First-principles data

In3AsSe6 (space group P-1), interstitial H / HSE06 / ε(-/+) − E_v 1.26 eV / E_c − ε(-/+) 0.16 eV
HgTe (space group F-43m) / r2SCAN+rVV10 (remark: without LO-TO splitting) / ω_max(Γ) 106 cm^-1 [expt.: HgTe (zinc blende, F-43m): highest zone-centre phonon = 116 cm⁻¹ (film, 1.5 K, resonant Raman scattering)]
Ni2AuCu8, (001) film, about 11 Å thick (on the ordered crystal's own axes), with Li for the outermost Cu / r2SCAN / workfunction 3.24 eV
Zr6IrPd (space group I4/mmm, #139) / PET-OMat-S (machine-learned potential) / modulus of rigidity (Hill average) 45.11 GPa / VRH-averaged elastic modulus E 119.7 GPa / single-crystal elastic constant C11 176.6 GPa / single-crystal elastic constant C12 89.66 GPa / single-crystal elastic constant C13 90.43 GPa / single-crystal elastic constant C33 145.5 GPa